First-principles data

PET-OMat-S (machine-learned potential) gives BeLiPS4 in #82 a bulk modulus of 36 GPa.
LAK gives the (001) surface of rock-salt BaO in Fm-3m (11.2 Å film) a calculated smallest direct gap of 2.423 eV. Measurements on bulk BaO (NaCl type, Fm-3m) find a smallest direct gap of 3.98 eV (single crystal, 2 K, direct gap at X point).
PBE predicts that TiRuAl2 in F-43m has a hole mass (harmonic mean over directions) of 0.612 m_e.
r2SCAN predicts that Ti3V3Ge2B in P-62m has a calculated band gap of 0.00 eV.
r2SCAN+U gives the cesium cobalt gallium oxide Cs2CoGaO4 in #5 a volume of 17.9 Å³/atom.
r2SCAN+rVV10 gives intermetallic YMgTl in #189 a magnetic moment of 0.00 μB/atom.
r2SCAN gives intermetallic PaPd2In in #194 a formation energy of -0.59 eV/atom.
r2SCAN predicts that wolframite InO4Ta has an electronic permittivity by r2SCAN of 4.48.
r2SCAN gives intermetallic ZrAuCd in #189 (ISPIN = 1) a formation energy of -0.42 eV/atom.
HSE06 gives delafossite CuGaO2 a calculated band gap of 2.43 eV. In the lab, it shows a band gap of 2.55 eV (powder, optical absorption).
r2SCAN predicts that intermetallic ScOsGa2 in #123 has a formation energy of -0.30 eV/atom.
r2SCAN+U predicts that the calcium manganese fluoride CaMnF5 in #71 has a density of 3.03 g/cm³ and an energy above competing phases of 33 meV/atom.